## ScPd2Si (Cmcm)
DFT-r2SCAN results
remark: metallic, and in good metals electrons carry most of the heat
bulk over shear modulus: 2.47
longitudinal sound speed: 5.59 km/s
transverse sound speed: 2.87 km/s
mean sound speed: 3.21 km/s
Debye temperature: 380 K
minimum lattice thermal conductivity: 1.0 W/(m K)

## ReNi4Pd2Zn (P-4m2)
DFT-r2SCAN results
density: 11.71 g/cm³
mean distance to the nearest neighbour: 2.564 Å
lattice constant a: 3.651 Å
lattice constant c: 7.438 Å
mean distance from the Re site to its 12 nearest neighbours: 2.582 Å

## ZnInGaSe4 (I-4), valence-band holes
r2SCAN with spin–orbit coupling results
Seebeck coefficient at 300 K (doping 1e+18 per cm³): 505 μV/K
Seebeck coefficient at 300 K (doping 1e+19 per cm³): 314 μV/K
Seebeck coefficient at 300 K (doping 1e+20 per cm³): 152 μV/K
Seebeck coefficient at 300 K (doping 1e+21 per cm³): 53 μV/K

## ordered V2Ge0.5Si0.5C (P-6m2)
DFT-r2SCAN results
electrons per atom (filled shells, V 3d): 3.9
band centre from the Fermi level (filled shells, V 3d): -2.88 eV
electrons per atom (filled shells, Ge 4s): 1.4
band centre from the Fermi level (filled shells, Ge 4s): -9.29 eV
electrons per atom (filled shells, Ge 4p): 2.8
band centre from the Fermi level (filled shells, Ge 4p): -4.02 eV

## Ba2ZnAl7 (P-4m2)
DFT-r2SCAN results
shear modulus: 35.2 GPa
Young's modulus: 86.8 GPa
Poisson ratio: 0.23
density: 3.76 g/cm³
hydrostatic bulk modulus: 53.7 GPa
universal anisotropy index: 0.13

## BaCaNiGa (R3m)
r2SCAN+rVV10 results
density: 4.12 g/cm³

## amorphous BN (ρ = 2.188 g/cm³)
DFT-r2SCAN results
remark: a learned potential made the glass
static dielectric constant: 5.858

## LaPtZn2Al (Imm2)
DFT-r2SCAN results
permittivity at 633 nm (ε1): -7.5
permittivity at 633 nm (ε2): 11

## SrCaY4S8 (R3m)
r2SCAN with spin–orbit coupling results
valence spin splitting: 0.00 meV
conduction spin splitting: 0.00 meV

## ordered In0.25Al0.75As (P-43m), vanadium replacing indium
DFT-HSE06 results
zero phonon line (hole capture at charge -1): 1.56 eV
relaxation energy (hole capture at charge -1): 0.18 eV
mean phonon energy (hole capture at charge -1): 31 meV
lower bound on the Huang Rhys factor (hole capture at charge -1): 5.7
classical barrier to nonradiative capture (hole capture at charge -1): 2.63 eV
emission peak if radiative (hole capture at charge -1): 1.38 eV

## V2Ni3 (I4/mmm)
DFT-r2SCAN results
remark: without LO-TO splitting
top optical phonon: 304 cm-1

## Ca12MgZn6 (Im-3)
DFT-r2SCAN results
states at the Fermi level per eV per atom of its element (Ca 3d): 0.73
states at the Fermi level per eV per atom of its element (Zn 3d): 0.004

## Tb3Fe5O12 (Ia-3d)
DFT-r2SCAN results
bulk modulus: 168 GPa

## ZrRhIr (P6_3/mmc)
DFT-r2SCAN results
permittivity at 633 nm (ε1): 11
permittivity at 633 nm (ε2): 25

## YRu3B2 (P6/mmm)
DFT-r2SCAN results
plasma energy: 4.5 eV
root mean square Fermi speed: 0.42 ×10⁶ m/s
states of both spins at Fermi level: 0.58 per eV per atom
electron phonon coupling lambda: 0.66
transport electron phonon coupling: 0.72
phonon energy below which half of the transport coupling lies: 16 meV
observed: electron–phonon coupling constant = 0.35 (polycrystal, by McMillan's formula, inverted McMillan formula)

## Mg2Ag6Zn (P42/mnm)
DFT-r2SCAN results
energy of formation: -0.12 eV/atom

## Co4Ni3Pd (P4/mmm), double counting: fixed, bands: r2scan, kelvin: 600
r2SCAN+DMFT at 600 K with a fixed double counting, paramagnetic results
paramagnet's gap by DMFT: 0.0 eV
paramagnet's largest lasting local moment along one axis by DMFT: 1.00 μB
largest instantaneous local moment along one axis by DMFT: 1.65 μB

## TaO2I (Cmcm), freestanding sheet, layer count 1
HSE06+D3 results
surface ionization energy: 6.14 eV

## NbNiSi2 (P4/nmm)
DFT-r2SCAN results
elastic constant (C11): 326 GPa
elastic constant (C12): 130 GPa
elastic constant (C13): 119 GPa
elastic constant (C33): 277 GPa
elastic constant (C44): 148 GPa
elastic constant (C66): 156 GPa

## 2H-GaAs
DFT-r2SCAN results
percent change of axes for 1 percent of volume (a): 0.34
percent change of axes for 1 percent of volume (c): 0.32

## ordered Hf0.5Zr0.5SnS4 (P2/m), sheared by +4.5% between the [100] and [010] axes
TPSS results
theoretical smallest direct gap: 0.885 eV

## I4/mcm RbN3(112) on top of F-43m InP(100)
r2SCAN+rVV10 with HSE06 band edges results
valence offset (film less substrate): -2.27 eV
conduction offset (film less substrate): 1.91 eV

## KTlPdBr4 (Pmmm)
r2SCAN+rVV10 results
band centre from the valence band top (filled shells, Pd 4d): -1.67 eV
electrons per atom (filled shells, Br 4p): 5.4
band centre from the valence band top (filled shells, Br 4p): -2.12 eV

## MgSn5 (R32)
DFT-HSE06 results
volume: 26.0 Å³/atom

## Mg2Sc3CrS8 (R-3m), at 300 K
DFT-r2SCAN results
median free path (heat carriers): 130 nm
median speed (heat carriers): 3.3 km/s
median lifetime (heat carriers): 32 ps

## In2Al2N3P (P3m1)
DFT (LDA) results
volume: 14.4 Å³/atom

## La3SbO3 (C2/m), oxygen vacancy, 4i, frac. coords. 0.31 0 0.59, growth conditions minimizing the defect's E_form
r2SCAN with HSE06 band edges results
formation energy with Fermi level at valence band top (charge +2): 0.50 eV
formation energy with Fermi level at valence band top (charge +1): 0.28 eV
formation energy with Fermi level at valence band top (charge 0): 0.85 eV
formation energy with Fermi level at valence band top (charge -1): 1.50 eV
formation energy with Fermi level at valence band top (charge -2): 2.64 eV

## MgGa2SnAs4 (I-42m)
r2SCAN and r2SCAN+rVV10 results
highest polar longitudinal frequency: 339 cm-1

## Fe2P2O7·2H2O (P2_1/c)
r2SCAN+U results
bulk over shear modulus: 1.98
longitudinal sound speed: 5.81 km/s
transverse sound speed: 3.19 km/s
mean sound speed: 3.56 km/s
Debye temperature: 494 K
minimum lattice thermal conductivity: 1.5 W/(m K)

## Im-3m Li(111) grown on Fddd TiGe2(001), lattice match 2
r2SCAN+rVV10 results
work of separation: 1.89 J/m²
shortest distance across: 2.53 Å
contact potential: -0.973 eV

## YPt5Al2 (I4/mmm)
PBEsol with spin–orbit coupling results
highest phonon energy: 48 meV

## Y2Mo4Ga3C3 (C2/c)
DFT-r2SCAN results
field gradient Vzz (Y): -2.35 ×10²¹ V/m²
field gradient's asymmetry (Y): 0.66